DFT results

Mn2Cr3O12 [P21/c] / r2SCAN+U / average volume per atom: 13.9 A^3/atom
Be4B [P4/nmm, no. 129] / r2SCAN+D3 / lattice parameter a: 3.324 Å / lattice constant c: 6.948 Å [observed: a = 3.369, c = 7.05 Å (diffraction)]
Ta2FeGa3 [P63/mmc, no. 194] / r2SCAN / intraband plasma frequency: 2.45 eV / rms Fermi velocity ⟨v_F²⟩^(1/2): 3.43 ×10⁵ m/s / product of resistivity and mean free path: 30.0 ×10⁻¹⁶ Ω m² / minimum plasma frequency: 2.42 eV / highest plasma frequency ωp in any direction: 2.50 eV / ρλ along the most favorable axis: 28.3 ×10⁻¹⁶ Ω m²
RbNa2CuO2 [I4mm, no. 107] / r2SCAN / ΔE(VB1–VB2): 0.00 eV